{"formula": "sodium terbium zirconium sulfide Na3Tb3ZrS8", "sg": "R-3m", "xc": "r2SCAN", "effective hole mass parallel to the ab plane [m_0]": 0.74, "hole effective mass along c [m_0]": 3.0}
{"formula": "R-3m B13C2(0001) grown on F-43m AlAs(110)", "xc": "r2SCAN+rVV10", "shortest interfacial contact distance [Å]": 2.03}
{"formula": "Ni9InSn2 intermetallic", "sg": "P4/mmm", "xc": "r2SCAN", "modulus of elasticity in shear [GPa]": 84.4, "Young's modulus (Y) [GPa]": 219, "Poisson coefficient": 0.30, "theoretical density [g/cm3]": 9.68, "bulk modulus (K) [GPa]": 181, "universal anisotropy index (5G_V/GR + KV/KR − 6)": 0.45}
{"formula": "Ba2 Cl1 F1 O1", "sg": "P3m1", "xc": "r2SCAN+rVV10 shifted to the HSE06 gap", "ordinary refractive index at 589 nm": 1.75, "RI at 589 nm (along c)": 1.78}
{"formula": "SnV2Cl6", "sg": "C2/m", "xc": "r2SCAN+U+rVV10", "Bader partial charge averaged over Sn sites [e]": 1.32, "Bader partial charge averaged over V sites [e]": 1.44, "Bader partial charge averaged over Cl sites [e]": -0.70}
{"formula": "indium tin antimonide InSnSb", "sg": "P63mc", "case": "+2.4% strain along [0001], no Poisson relaxation", "xc": "PET-OMAD-S (machine-learned potential)", "frequency of the lowest Γ-point optical mode (negative values denote imaginary frequencies) [cm-1]": 44.27}
{"formula": "Zr2TiCu intermetallic", "sg": "P42/mmc", "xc": "r2SCAN", "cell volume per atom [Å3/atom]": 18.5}
{"formula": "beta-distrontium silicate", "case": "C substituting for O, at (0.35, 0.23, 0.82), Wyckoff 4e, for the growth condition that minimizes the defect's E_f", "xc": "r2SCAN with HSE06 band edges", "remark": "further charges may be stable", "defect formation energy with EF halfway between the VBM and CBM [eV]": 3.50}
{"formula": "gadolinium thorium boride GdThB8", "sg": "Cmmm", "xc": "r2SCAN", "density of states at the Fermi level with spin-orbit coupling [per eV per atom]": 0.16}
{"formula": "amorphous Si0.11C0.59O0.1H0.2 (2.711 g/cc)", "xc": "r2SCAN+rVV10", "remark": "a learned potential made the glass; the glass is under strong stress; this method failed its lab check; its conductivities tend to be low", "thermal conductivity (Allen-Feldman, 600 K) [W/(m K)]": 1.83}
{"formula": "BaAgZnSn2", "sg": "I-4m2", "xc": "r2SCAN", "EFG Vzz (Ba) [×10²¹ V/m²]": 2.48, "EFG asymmetry parameter η at the Ba site": 0.00, "modulus of the barium nuclear quadrupole coupling e²Qq/h [MHz]": 14.2, "highest-frequency Ba NQR line [MHz]": 7.09, "EFG Vzz (Ag) [×10²¹ V/m²]": -3.99, "EFG asymmetry parameter η at the Ag site": 0.00}
{"formula": "Ti6IrAu intermetallic", "sg": "Pm-3", "xc": "r2SCAN", "cell volume per atom [Å3/atom]": 16.1}
{"formula": "C15 TiFe2", "sg": "Fd-3m", "xc": "r2SCAN", "formation enthalpy [eV/atom]": -0.22, "experiment": "TiFe2 (P63/mmc): formation enthalpy = -81.6 kJ/mol, or -0.2819 eV/atom (298 K, solution calorimetry in liquid Al)"}
{"formula": "Be2GeSiN4", "sg": "I-4", "xc": "r2SCAN", "NLO coefficient d_powder [pm/V]": 2.39, "maximum second-order NLO coefficient d for co-polarized fundamental and SH waves [pm/V]": 3.27, "Miller's ratio [pm/V]": 0.051}
{"formula": "wurtzite CdS", "sg": "P63mc", "case": "-0.5% uniaxial strain along [1-100]", "xc": "PET-OMat-S (machine-learned potential)", "cell volume per atom [Å3/atom]": 26.1, "experiment": "unstrained CdS (P63mc): volume = 25.12 Å³/atom (diffraction)"}
{"formula": "orthorhombic zinc monoantimonide", "sg": "Pbca", "case": "Ge substituting for Sb", "xc": "r2SCAN with HSE06 band edges", "acceptor level (0/-) above Ev [eV]": 0.00, "acceptor level (0/-) below Ec [eV]": 0.62}
{"formula": "monolayer SnSe2 stacked on monolayer HfSSe", "xc": "r2SCAN+rVV10 with HSE06 band edges", "remark": "this method failed a lab check: barrier for holes", "VBM of HfSSe relative to SnSe2 [eV]": 0.315}
{"formula": "strontium gold sulfide SrAu2S2", "sg": "I41/amd", "xc": "r2SCAN+rVV10 shifted to the HSE06 gap", "ordinary refractive index at 589 nm": 2.81, "RI at 589 nm (along c)": 2.82}
{"formula": "CsNaTiO3", "sg": "Cmcm", "xc": "r2SCAN", "per-atom electron population of the occupied Cs(5p) states": 5.9, "occupied Cs 5p band center relative to the valence band maximum [eV]": -6.80, "per-atom electron population of the occupied Ti(3d) states": 2.1, "occupied Ti 3d band center relative to the valence band maximum [eV]": -2.24, "per-atom electron population of the occupied O(2p) states": 5.0, "occupied O 2p band center relative to the valence band maximum [eV]": -1.51}
{"formula": "ordered CuAlTe1.5S0.5", "sg": "C2", "xc": "strained cells' stresses (r2SCAN)", "longitudinal modulus used as AMSET input [GPa]": 101}
{"formula": "ordered Sn0.125Ge0.125Si0.75", "sg": "C2", "case": "ordered, space group C2", "xc": "LDA", "calculated band gap [eV]": 0.41}
{"formula": "monoclinic NiP2", "sg": "C2/c", "case": "+3% biaxial strain in the (010) plane, other dimensions held", "xc": "HSE06", "remark": "doubtful: the k-points may have missed a band edge, or a crossing of bands", "calculated minimum vertical band gap [eV]": 1.457, "experiment": "unstrained NiP2 (monoclinic, C2/c): band gap = 0.5 eV (polycrystal, thermal gap, extrapolated to 0 K, resistivity versus temperature)"}
{"formula": "Mg2Ga intermetallic", "sg": "R32", "case": "(10-10)-oriented surface, d_slab = 7.7 Å", "xc": "HSE12", "work function [eV]": 3.38}
{"formula": "L12 CrPt3", "case": "+2.25% biaxial (110) strain at constant perpendicular cell length", "xc": "MS2", "DOS near EF (about ±0.2 eV) [states/eV per atom]": 1.116, "average vF [10⁵ m/s]": 2.891, "spin polarisation in the vicinity of the Fermi level [%]": 49.45, "highest spin moment of any atom [Bohr magnetons]": 2.861, "strain energy per atom [meV/atom]": 26.55, "mean in-plane stress (negative in compression) [GPa]": 12.25, "experiment": "unstrained CrPt3 (Pm-3m): ordered moment = 2.88 μB (for Cr, polarized neutron diffraction)"}
{"formula": "ordered GaAs0.8Sb0.2 (1 0 0)", "sg": "I-4m2", "case": "d_slab = 8.1 Å", "xc": "r2SCAN+D3(BJ)", "remark": "doubtful: it includes the strain energy of another functional's geometry", "surface energy γ [J/m^2]": 0.80}
{"formula": "LaCu2ZnAl intermetallic", "sg": "I-4m2", "xc": "r2SCAN", "EFG Vzz (La) [×10²¹ V/m²]": 6.22, "EFG asymmetry parameter η at the La site": 0.00, "modulus of the lanthanum nuclear quadrupole coupling e²Qq/h [MHz]": 31.0, "highest-frequency La NQR line [MHz]": 6.64, "EFG Vzz (Cu) [×10²¹ V/m²]": 1.53, "EFG asymmetry parameter η at the Cu site": 0.97}
{"formula": "Br6 Ge2 Sn1", "sg": "C2/m", "xc": "rVV10", "remark": "doubtful", "harmonic average of the effective mass of holes over crystal directions [m_0]": 1.787}
{"formula": "AlN (aluminium nitride)", "case": "+1% strain along [0001], no Poisson relaxation", "xc": "revTPSS", "strain energy per atom [meV/atom]": 1.107, "uniaxial stress (+ tensile, − compressive) [GPa]": 3.598}
{"formula": "C20H14F2", "sg": "P21/c", "xc": "r2SCAN+rVV10", "splitting of the top two valence bands [eV]": 0.07}
{"formula": "Bi1 Cr1 O8 P2", "sg": "P-3m1", "xc": "r2SCAN+U", "calculated band gap [eV]": 3.43}
{"formula": "HgC4N3H5Cl2 (0 1 1)", "sg": "P21/m", "case": "half a plane of Hg termination above H", "xc": "r2SCAN+rVV10", "mean tensile surface stress (τ11 + τ22)/2 [N/m]": 0.1}
{"formula": "titanium tungsten carbide TiWC2", "sg": "P63/mmc", "xc": "r2SCAN", "theoretical density [g/cm3]": 10.39, "ΔE vs. competing phases [meV/atom]": 38, "cohesive energy Ec [eV/atom]": 7.54, "electronic density of states at the Fermi level N(EF) [per eV per atom]": 0.12}